First-principles data

Within r2SCAN+rVV10, rock-salt cadmium telluride [Fm$\bar{3}$m] (remark: has imaginary modes; without LO-TO splitting) is found to have a highest Γ-point phonon frequency of 78 cm-1. When CdTe (F-43m) is measured, the highest zone-centre phonon is 141 cm⁻¹ (Raman scattering).
Within DFT-PBEsol, Ca$_{2}$CuO$_{4}$Zn [P4/mmm] (remark: without LO-TO splitting) is found to have a highest Γ-point phonon frequency of 771 cm-1.
Within rVV10, Cd$_{3}$S$_{4}$Sb$_{2}$Te$_{2}$ [R$\bar{3}$m] (remark: without LO-TO splitting) is found to have a highest Γ-point phonon frequency of 238 cm-1.
Within PET-OMat-S (machine-learned potential), iron palladium [I4$_{1}$/amd] (+1% equibiaxial strain in (001)) (remark: without LO-TO splitting) is found to have a highest Γ-point phonon frequency of 218 cm-1.
Within PET-OMAD-S (machine-learned potential), Ga$_{3}$PtSr [I4mm] (remark: without LO-TO splitting) is found to have a highest Γ-point phonon frequency of 203 cm-1.
Al$_{2}$PtTi [Fm$\bar{3}$m] was studied in DFT-PBEsol (remark: without LO-TO splitting), where its highest Γ-point phonon frequency equals 327 cm-1.
Na2U2O7 [C2/m] was studied in DFT-r2SCAN (remark: has imaginary modes; without LO-TO splitting), where its highest Γ-point phonon frequency equals 823 cm-1.
Within DFT-PBEsol, Cu$_{3}$Ir$_{2}$ [R$\bar{3}$m] (remark: without LO-TO splitting) is found to have a highest Γ-point phonon frequency of 259 cm-1.
Within DFT-r2SCAN, HgPbSeTe [P3m1] (in the unit cell of CdHgSeTe) (remark: doubtful: a control may not isolate what it is meant to, or may not be quite as described; without LO-TO splitting) is found to have a highest Γ-point phonon frequency of 174 cm-1.
Within r2SCANh, CuZn2GaS4 [I-42m] (remark: without LO-TO splitting) is found to have a highest Γ-point phonon frequency of 360 cm-1.
Within DFT-PBEsol, Li2LaYS4 [I-4m2] (remark: without LO-TO splitting) is found to have a highest Γ-point phonon frequency of 297 cm-1.
CuLa$_{4}$PdZn$_{2}$ [P$\bar{6}$m2] was studied in rVV10 (remark: without LO-TO splitting), where its highest Γ-point phonon frequency equals 191 cm-1.
Ba4SbCl5 [Immm] (on the lattice of Ba4AsCl5) was studied in DFT-r2SCAN (remark: without LO-TO splitting), where its highest Γ-point phonon frequency equals 189 cm-1.
beta-tungsten monoboride [Cmcm] (+2.4% [010] uniaxial strain) was studied in optB88-vdW (remark: without LO-TO splitting), where its highest Γ-point phonon frequency equals 657 cm-1.
Within PET-OMat-S (machine-learned potential), Nb$_{3}$Ni$_{2}$ [I4/mmm] (in the unit cell of Nb$_{3}$Pd$_{2}$) (remark: without LO-TO splitting) is found to have a highest Γ-point phonon frequency of 165 cm-1.
AsBaO$_{6}$Te [P312] was studied in DFT-r2SCAN (remark: has imaginary modes; without LO-TO splitting), where its highest Γ-point phonon frequency equals 651 cm-1.
Si$_{3}$Sr$_{2}$ [Cmcm] was studied in PET-OMat-S (machine-learned potential) (remark: without LO-TO splitting), where its highest Γ-point phonon frequency equals 444 cm-1.
B19 PtTi [Pmma] (+3% [001] uniaxial strain) was studied in DFT-r2SCAN (remark: without LO-TO splitting), where its highest Γ-point phonon frequency equals 258 cm-1.
Within PET-OMat-S (machine-learned potential), CdCu$_{2}$Se$_{4}$Si [Pmn2$_{1}$] (shear strain of +2.25% between the [100] and [001] directions) (remark: without LO-TO splitting) is found to have a highest Γ-point phonon frequency of 391 cm-1.
Within DFT-r2SCAN, LaLiO$_{2}$ [P2$_{1}$/c] (remark: without LO-TO splitting) is found to have a highest Γ-point phonon frequency of 568 cm-1.
BaMo$_{2}$O$_{8}$Tl$_{2}$ [R$\bar{3}$m] was studied in DFT-r2SCAN (remark: has imaginary modes; without LO-TO splitting), where its highest Γ-point phonon frequency equals 912 cm-1.
GeO$_{8}$Ti$_{3}$ [P2/m] was studied in r2SCANh (remark: without LO-TO splitting), where its highest Γ-point phonon frequency equals 845 cm-1.
Within r2SCANh, ZrCuSiAs-type AsLaOZn (remark: without LO-TO splitting) is found to have a highest Γ-point phonon frequency of 435 cm-1.
Within PET-OMat-S (machine-learned potential), Ge$_{2}$SSe [I$\bar{4}$2d] (remark: doubtful: it relaxed to a cell whose proportions differ from the given one's by over 8%; without LO-TO splitting) is found to have a highest Γ-point phonon frequency of 177 cm-1.